Computed values

r2SCAN meta-GGA predicts that V3IrN in R-3c has a formation energy of -0.83 eV/atom. RPBE gives BaMg4 in I4/mmm, #139 a computed band gap of 0.00 eV. In the lab, GaN (F-43m) shows a band gap of 3.28 eV. GW (G0W0@PBE) predicts that zinc-blende gallium nitride has a computed smallest direct gap of 2.505 eV. r2SCAN meta-GGA predicts that Li2MgSnS4 in P2/m, #10 has a formation energy of -1.19 eV/atom. r2SCAN meta-GGA predicts that AgIBr in P-1, #2 has a least plasma energy over polarisations of 0.53 eV, a share of sunlight that a flat surface absorbs of 58 %, a plasmonic quality −ε1/ε2 at 633 nm of 0.98, a reflectance at 633 nm of 47 % and a transmittance of daylight through a film 10 nm thick of 86 %. r2SCAN meta-GGA gives ScRh4Al6 in P-6m2, #187 a density of 5.99 g/cm³, a cohesive energy of 5.12 eV/atom and a states at Fermi level of 0.384 per eV per atom. r2SCAN meta-GGA predicts that CaAl2Si2 in P-3m1, #164 (without spin polarization) has a density of 2.37 g/cm³, a cohesive energy of 4.08 eV/atom and a states at Fermi level of 0.09 per eV per atom. DFT (PBEsol) gives rutile-type iridium oxide (at p = 9 GPa) an elastic constant C33 of 737.5 GPa, an elastic constant C44 of 108.9 GPa and a Poisson's ratio (Hill average) of 0.373. PBE+D3(BJ) gives a sheet of tetragonal iron(II) telluride in P4/nmm, #129 (layer number N = 1) a cleavage energy of 0.59 J/m2. HSE06 hybrid DFT gives sodium hydrogen difluoride (NaHF2) in Pnnm, #58 a computed band gap of 9.32 eV. DFT (PBE) gives fcc iodine a net magnetic moment of 0.00 μB/atom. PBEsol, harmonic gives HoAg2In in Fm-3m, #225 a lowest optical phonon at Γ (negative if imaginary) by PBEsol of 95 cm⁻¹, a highest phonon at Γ without the LO shift by PBEsol of 132 cm⁻¹, a lowest phonon among the waves that double the cell (negative if imaginary) by PBEsol of 25 cm⁻¹, a most imaginary phonon (negative, or 0 if there is none) by PBEsol of 0 cm⁻¹, a top of the phonon spectrum by PBEsol of 151 cm⁻¹ and a mean phonon frequency by PBEsol of 96 cm⁻¹. mBJ gives LiN3 in R-3m (remark: doubtful) a hole mass (harmonic mean over directions) of 2.463 m_e. r2SCAN meta-GGA predicts that Th2Zr3B10 in P6/mmm, #191 has a phonon-limited resistivity at 300 K of 10.7 μΩ cm. DFT (PBEsol) gives AuBe5-type ZrNi5 in F-43m (remark: the magnetic order is undecided) a magnetisation of 0.06 T, a size of the spin polarisation at Fermi level of 19 % and a lead of parallel spins over the best other order of 2 meV per magnetic atom. PET-MAD-S 1.6 (machine-learned potential) predicts that ordered NbAs0.25P0.75 in C2, #5 has a lowest optical phonon at the zone centre (negative if imaginary) of 139.4 cm⁻¹. r2SCAN meta-GGA gives SrPdGe3 in I4mm, #107 a volume of 20.7 Å³/atom. r2SCAN meta-GGA gives TiRhGe in F-43m a volume of 17.0 Å³/atom. anisotropic Eliashberg theory in PBEsol predicts that CuAuBe2 in Fm-3m has a superconducting temperature by anisotropic Eliashberg theory of 0.9 K. Experimentally, SiO2 (P3221) has a formation enthalpy of -910.6 kJ/mol (298.15 K, CODATA key value). r2SCAN meta-GGA predicts that silica (SiO2) in Pna2_1, #33 has a formation energy of -3.00 eV/atom. DFT (PBE) predicts that In2AlN3 in P-3m1, #164 has a formation energy of -0.07 eV/atom. HSE06+D3 predicts that Na2HfSe3 in C2/m, #12 has a computed band gap of 2.26 eV. r2SCAN meta-GGA predicts that KMgBi in P4/nmm, #129 has a volume of 33.5 Å³/atom. r²SCAN+rVV10 gives PbBi2OS3 in P4/nmm, #129 a density of 7.69 g/cm³, an energy above competing phases of 22 meV/atom and a cohesive energy of 3.63 eV/atom. DFT (PBE) gives U3Co3Sb4 in I-43d, #220 a density of 11.37 g/cm³, an energy above competing phases of -98 meV/atom, a cohesive energy of 4.87 eV/atom and a states at Fermi level of 1.26 per eV per atom. HSE06 hybrid DFT gives Lu2HgF8 in C2/m, #12 a computed least direct gap of 5.37 eV. r2SCAN meta-GGA predicts that Ba3Y2O5Se in P4/mmm, #123 has an electronic permittivity of 4.36, a lowest optical vibration at Γ of -40 cm⁻¹ and a highest vibration at Γ, with the longitudinal shift of 712 cm⁻¹. HSE06 hybrid DFT predicts that BeThO3 in R-3c, #167 has a computed least direct gap of 6.17 eV. r2SCAN meta-GGA gives AgHgSCl in P2_1/m, #11 a volume of 26.6 Å³/atom. r2SCAN meta-GGA predicts that A15 Nb3Te has a lowest plasma frequency of any direction of 4.64 eV, a highest plasma frequency of any direction of 4.64 eV, a root-mean-square Fermi velocity of 5.52 10⁵ m/s, a resistivity times mean free path of 12.9 10⁻¹⁶ Ω m², a resistivity times mean free path, along the best axis of 12.9 10⁻¹⁶ Ω m² and a resistivity times mean free path, along the worst axis of 12.9 10⁻¹⁶ Ω m². Experiment gives Nb (Im-3m) at ambient pressure a volume of 17.98 Å³/atom (diffraction). DFT-LDA predicts that bcc niobium (at p = 5 GPa) has a volume of 16.9 Å³/atom. r²SCAN+rVV10 predicts that TlSi2P2 in C2/m, #12 has a net magnetic moment of 0.00 μB/atom.